PBEsol, harmonic gives tetragonal LaNi2 (I4_1/amd) an edge ratio ν_high/ν_low of the lowest-frequency vibrational band gap calculated with PBEsol (1 if no gap opens) of 1, an E_ZPE from PBEsol phonons of 24.1 meV atom⁻¹, a vibrational contribution to the entropy at T = 298 K from DFT-PBEsol of 120.3 J/(mol K) and a constant-volume heat capacity at 298 K (PBEsol, harmonic approximation) of 72.0 J/(mol K). Measurements on LaNi2 (phase not stated) find a standard entropy of 121.95 J/(mol K) (298.15 K, heat capacity integration) and a heat capacity of 77.06 J/(mol K) (298.15 K).

PBEsol, harmonic gives rhombohedral RbBiHf2O6 (R3) an edge ratio ν_high/ν_low of the lowest-frequency vibrational band gap calculated with PBEsol (1 if no gap opens) of 1.02, an E_ZPE from PBEsol phonons of 53.3 meV atom⁻¹ and a vibrational contribution to the entropy at T = 298 K from DFT-PBEsol of 253 J/(mol K).

PBEsol, harmonic predicts that PaNi (Cmcm) has an edge ratio ν_high/ν_low of the lowest-frequency vibrational band gap calculated with PBEsol (1 if no gap opens) of 1.33, an E_ZPE from PBEsol phonons of 23.3 meV atom⁻¹, a vibrational contribution to the entropy at T = 298 K from DFT-PBEsol of 82.6 J/(mol K) and a constant-volume heat capacity at 298 K (PBEsol, harmonic approximation) of 48.0 J/(mol K).

PBEsol, harmonic gives orthorhombic RbNaTa2O6 (Pmm2) (element: Na) an edge ratio ν_high/ν_low of the lowest-frequency vibrational band gap calculated with PBEsol (1 if no gap opens) of 1.04, an E_ZPE from PBEsol phonons of 56.3 meV atom⁻¹, a vibrational contribution to the entropy at T = 298 K from DFT-PBEsol of 239 J/(mol K), a constant-volume heat capacity at 298 K (PBEsol, harmonic approximation) of 204 J/(mol K), a mean vibration frequency ⟨ω⟩ of sodium atoms with the PBEsol functional of 108 cm-1 and a 1D u_rms (Na, 298 K, PBEsol) of 0.188 angstrom.

PBEsol, harmonic gives LiGaF3 (P-1) an edge ratio ν_high/ν_low of the lowest-frequency vibrational band gap calculated with PBEsol (1 if no gap opens) of 1.02, an E_ZPE from PBEsol phonons of 51.5 meV atom⁻¹ and a vibrational contribution to the entropy at T = 298 K from DFT-PBEsol of 127.5 J/(mol K).

PBEsol, harmonic predicts that KIn(CN2)2 (C2/m) has an edge ratio ν_high/ν_low of the lowest-frequency vibrational band gap calculated with PBEsol (1 if no gap opens) of 1.66, an E_ZPE from PBEsol phonons of 97.5 meV atom⁻¹, a vibrational contribution to the entropy at T = 298 K from DFT-PBEsol of 163.2 J/(mol K) and a constant-volume heat capacity at 298 K (PBEsol, harmonic approximation) of 138.4 J/(mol K).

PBEsol, harmonic predicts that Zr2Cu (I4/mmm) has an edge ratio ν_high/ν_low of the lowest-frequency vibrational band gap calculated with PBEsol (1 if no gap opens) of 1, an E_ZPE from PBEsol phonons of 25.3 meV atom⁻¹ and a vibrational contribution to the entropy at T = 298 K from DFT-PBEsol of 114.3 J/(mol K).

PBEsol, harmonic predicts that hexagonal BiNbS2 (P6_3/mmc) (at: M) has an edge ratio ν_high/ν_low of the lowest-frequency vibrational band gap calculated with PBEsol (1 if no gap opens) of 1.29, an E_ZPE from PBEsol phonons of 40.4 meV atom⁻¹, a vibrational contribution to the entropy at T = 298 K from DFT-PBEsol of 126.0 J/(mol K) and an ω_min(M) (PBEsol, < 0 if imaginary) of 37 cm-1.

PBEsol, harmonic gives orthorhombic Bi2O3 (Iba2) (element: O) an edge ratio ν_high/ν_low of the lowest-frequency vibrational band gap calculated with PBEsol (1 if no gap opens) of 1, an E_ZPE from PBEsol phonons of 48.3 meV atom⁻¹, a vibrational contribution to the entropy at T = 298 K from DFT-PBEsol of 147.5 J/(mol K), a constant-volume heat capacity at 298 K (PBEsol, harmonic approximation) of 105.5 J/(mol K) and a mean vibration frequency ⟨ω⟩ of oxygen atoms with the PBEsol functional of 363 cm-1. In the lab, Bi2O3 (P21/c) shows a standard entropy of 151.5 J/(mol K) (298.15 K) and a heat capacity of 114 J/(mol K) (298.15 K, evaluated compilation).

PBEsol, harmonic gives HfTiRu2 (P4/mmm) an edge ratio ν_high/ν_low of the lowest-frequency vibrational band gap calculated with PBEsol (1 if no gap opens) of 1, an E_ZPE from PBEsol phonons of 34.2 meV atom⁻¹ and a vibrational contribution to the entropy at T = 298 K from DFT-PBEsol of 120.4 J/(mol K).

PBEsol, harmonic gives orthorhombic GdNiZnGa3 (Cmcm) an edge ratio ν_high/ν_low of the lowest-frequency vibrational band gap calculated with PBEsol (1 if no gap opens) of 1, an E_ZPE from PBEsol phonons of 27.4 meV atom⁻¹ and a vibrational contribution to the entropy at T = 298 K from DFT-PBEsol of 218.4 J/(mol K).

PBEsol, harmonic predicts that cubic ThBi (Fm-3m) has an edge ratio ν_high/ν_low of the lowest-frequency vibrational band gap calculated with PBEsol (1 if no gap opens) of 1.15, an E_ZPE from PBEsol phonons of 15.9 meV atom⁻¹ and a vibrational contribution to the entropy at T = 298 K from DFT-PBEsol of 100.6 J/(mol K).

PBEsol, harmonic gives hexagonal RbNa2Zn3As3 (P6_3/mcm) (element: Na) an edge ratio ν_high/ν_low of the lowest-frequency vibrational band gap calculated with PBEsol (1 if no gap opens) of 1.04, an E_ZPE from PBEsol phonons of 23.9 meV atom⁻¹, a vibrational contribution to the entropy at T = 298 K from DFT-PBEsol of 369.9 J/(mol K), a mean vibration frequency ⟨ω⟩ of sodium atoms with the PBEsol functional of 100 cm-1, a mean force constant of Na (PBEsol) of 14 N/m and a 1D u_rms (Na, 0 K, PBEsol) of 0.0879 angstrom.

PBEsol, harmonic gives BaAg2S2 (P-3m1) (element: Ag) an edge ratio ν_high/ν_low of the lowest-frequency vibrational band gap calculated with PBEsol (1 if no gap opens) of 1.37, an E_ZPE from PBEsol phonons of 24.2 meV atom⁻¹, a vibrational contribution to the entropy at T = 298 K from DFT-PBEsol of 209.0 J/(mol K), a constant-volume heat capacity at 298 K (PBEsol, harmonic approximation) of 119.5 J/(mol K), a mean vibration frequency ⟨ω⟩ of silver atoms with the PBEsol functional of 68 cm-1 and a 1D u_rms (Ag, 298 K, PBEsol) of 0.142 angstrom.

PBEsol, harmonic predicts that PtCdIn (F-43m) has an edge ratio ν_high/ν_low of the lowest-frequency vibrational band gap calculated with PBEsol (1 if no gap opens) of 1, an E_ZPE from PBEsol phonons of 20.4 meV atom⁻¹, a vibrational contribution to the entropy at T = 298 K from DFT-PBEsol of 129.3 J/(mol K) and a constant-volume heat capacity at 298 K (PBEsol, harmonic approximation) of 72.9 J/(mol K).

PBEsol, harmonic gives rock-salt NbC an edge ratio ν_high/ν_low of the lowest-frequency vibrational band gap calculated with PBEsol (1 if no gap opens) of 2.23, an E_ZPE from PBEsol phonons of 72.1 meV atom⁻¹, a vibrational contribution to the entropy at T = 298 K from DFT-PBEsol of 34.8 J/(mol K) and a constant-volume heat capacity at 298 K (PBEsol, harmonic approximation) of 36.6 J/(mol K). In experiments on it, the standard entropy is 37.26 J/(mol K) (298 K) and the heat capacity is 37.32 J/(mol K) (300 K).

PBEsol, harmonic predicts that cubic TaH2 (Fm-3m) (at: L) has an edge ratio ν_high/ν_low of the lowest-frequency vibrational band gap calculated with PBEsol (1 if no gap opens) of 7.38, an E_ZPE from PBEsol phonons of 165.5 meV atom⁻¹, a vibrational contribution to the entropy at T = 298 K from DFT-PBEsol of 43.2 J/(mol K), a constant-volume heat capacity at 298 K (PBEsol, harmonic approximation) of 28.5 J/(mol K) and a frequency of the softest phonon mode at L from DFT-PBEsol (negative for an unstable mode) of 93 cm-1.

PBEsol, harmonic predicts that monoclinic Pb2Th5O12 (C2/m) has an edge ratio ν_high/ν_low of the lowest-frequency vibrational band gap calculated with PBEsol (1 if no gap opens) of 1.02, an E_ZPE from PBEsol phonons of 52.2 meV atom⁻¹ and a vibrational contribution to the entropy at T = 298 K from DFT-PBEsol of 467 J/(mol K).

PBEsol, harmonic predicts that delafossite CuRhO2 (R-3m) has an edge ratio ν_high/ν_low of the lowest-frequency vibrational band gap calculated with PBEsol (1 if no gap opens) of 1.26, an E_ZPE from PBEsol phonons of 68.7 meV atom⁻¹ and a vibrational contribution to the entropy at T = 298 K from DFT-PBEsol of 80.0 J/(mol K).

PBEsol, harmonic gives hexagonal Ti3B4Sb (P-6m2) (element: Sb) an edge ratio ν_high/ν_low of the lowest-frequency vibrational band gap calculated with PBEsol (1 if no gap opens) of 1.36, an E_ZPE from PBEsol phonons of 81.6 meV atom⁻¹, a vibrational contribution to the entropy at T = 298 K from DFT-PBEsol of 120.0 J/(mol K), a mean vibration frequency ⟨ω⟩ of antimony atoms with the PBEsol functional of 140 cm-1, a mean force constant of Sb (PBEsol) of 156 N/m and a 1D u_rms (Sb, 0 K, PBEsol) of 0.0329 angstrom.

PBEsol, harmonic predicts that trigonal LiSbTeO6 (P312) (element: Li) has an edge ratio ν_high/ν_low of the lowest-frequency vibrational band gap calculated with PBEsol (1 if no gap opens) of 1.22, an E_ZPE from PBEsol phonons of 70.1 meV atom⁻¹, a vibrational contribution to the entropy at T = 298 K from DFT-PBEsol of 171.0 J/(mol K), a constant-volume heat capacity at 298 K (PBEsol, harmonic approximation) of 166.5 J/(mol K), a mean vibration frequency ⟨ω⟩ of lithium atoms with the PBEsol functional of 165 cm-1 and a 1D u_rms (Li, 298 K, PBEsol) of 0.229 angstrom.

PBEsol, harmonic gives orthorhombic TlTh2Te6 (Immm) an edge ratio ν_high/ν_low of the lowest-frequency vibrational band gap calculated with PBEsol (1 if no gap opens) of 1.06, an E_ZPE from PBEsol phonons of 16.6 meV atom⁻¹, a vibrational contribution to the entropy at T = 298 K from DFT-PBEsol of 441.9 J/(mol K) and a constant-volume heat capacity at 298 K (PBEsol, harmonic approximation) of 220.5 J/(mol K).

PBEsol, harmonic gives trigonal NiSi4 (P3m1) an edge ratio ν_high/ν_low of the lowest-frequency vibrational band gap calculated with PBEsol (1 if no gap opens) of 1.06, an E_ZPE from PBEsol phonons of 51.9 meV atom⁻¹ and a vibrational contribution to the entropy at T = 298 K from DFT-PBEsol of 114.0 J/(mol K).

PBEsol, harmonic gives RbCdP (P63/mmc) (element: Rb) an edge ratio ν_high/ν_low of the lowest-frequency vibrational band gap calculated with PBEsol (1 if no gap opens) of 1.9, an E_ZPE from PBEsol phonons of 23.8 meV atom⁻¹, a vibrational contribution to the entropy at T = 298 K from DFT-PBEsol of 129.6 J/(mol K), a mean vibration frequency ⟨ω⟩ of rubidium atoms with the PBEsol functional of 70 cm-1, a mean force constant of Rb (PBEsol) of 26 N/m and a 1D u_rms (Rb, 0 K, PBEsol) of 0.0552 angstrom.

PBEsol, harmonic predicts that tetragonal NbBeB (I4_1md) has an edge ratio ν_high/ν_low of the lowest-frequency vibrational band gap calculated with PBEsol (1 if no gap opens) of 1.65, an E_ZPE from PBEsol phonons of 91.3 meV atom⁻¹ and a vibrational contribution to the entropy at T = 298 K from DFT-PBEsol of 36.9 J/(mol K).

PBEsol, harmonic predicts that rhombohedral Rb3Cl2 (R-3m) has an edge ratio ν_high/ν_low of the lowest-frequency vibrational band gap calculated with PBEsol (1 if no gap opens) of 1.13, an E_ZPE from PBEsol phonons of 14.1 meV atom⁻¹, a vibrational contribution to the entropy at T = 298 K from DFT-PBEsol of 264.0 J/(mol K) and a constant-volume heat capacity at 298 K (PBEsol, harmonic approximation) of 123.0 J/(mol K).

PBEsol, harmonic gives tetragonal CaB2S4 (I-4) an edge ratio ν_high/ν_low of the lowest-frequency vibrational band gap calculated with PBEsol (1 if no gap opens) of 1.03, an E_ZPE from PBEsol phonons of 65.5 meV atom⁻¹, a vibrational contribution to the entropy at T = 298 K from DFT-PBEsol of 138.6 J/(mol K) and a constant-volume heat capacity at 298 K (PBEsol, harmonic approximation) of 134.4 J/(mol K).

PBEsol, harmonic gives Lu2ZrO4(SeO4) (I-4) an edge ratio ν_high/ν_low of the lowest-frequency vibrational band gap calculated with PBEsol (1 if no gap opens) of 1.1, an E_ZPE from PBEsol phonons of 67.2 meV atom⁻¹ and a vibrational contribution to the entropy at T = 298 K from DFT-PBEsol of 239 J/(mol K).

PBEsol, harmonic gives LiSi8 (P-6m2) an edge ratio ν_high/ν_low of the lowest-frequency vibrational band gap calculated with PBEsol (1 if no gap opens) of 1, an E_ZPE from PBEsol phonons of 55.5 meV atom⁻¹ and a vibrational contribution to the entropy at T = 298 K from DFT-PBEsol of 196.2 J/(mol K).

PBEsol, harmonic predicts that orthorhombic KInSnTe4 (I222) (element: In) has an edge ratio ν_high/ν_low of the lowest-frequency vibrational band gap calculated with PBEsol (1 if no gap opens) of 1, an E_ZPE from PBEsol phonons of 17.6 meV atom⁻¹, a vibrational contribution to the entropy at T = 298 K from DFT-PBEsol of 351.4 J/(mol K), a constant-volume heat capacity at 298 K (PBEsol, harmonic approximation) of 170.8 J/(mol K), a mean vibration frequency ⟨ω⟩ of indium atoms with the PBEsol functional of 111 cm-1 and a 1D u_rms (In, 298 K, PBEsol) of 0.170 angstrom.

PBEsol, harmonic predicts that cubic LiPtH3 (Pm-3m) has an edge ratio ν_high/ν_low of the lowest-frequency vibrational band gap calculated with PBEsol (1 if no gap opens) of 2.54, an E_ZPE from PBEsol phonons of 109.9 meV atom⁻¹, a vibrational contribution to the entropy at T = 298 K from DFT-PBEsol of 91.5 J/(mol K) and an octahedral tilt mode frequency (PBEsol, negative if imaginary) of 182 cm-1.

PBEsol, harmonic gives NbAu2 (P6/mmm) (element: Au) an edge ratio ν_high/ν_low of the lowest-frequency vibrational band gap calculated with PBEsol (1 if no gap opens) of 1, an E_ZPE from PBEsol phonons of 24.9 meV atom⁻¹, a vibrational contribution to the entropy at T = 298 K from DFT-PBEsol of 114.6 J/(mol K), a mean vibration frequency ⟨ω⟩ of gold atoms with the PBEsol functional of 123 cm-1, a mean force constant of Au (PBEsol) of 202 N/m and a 1D u_rms (Au, 0 K, PBEsol) of 0.0293 angstrom.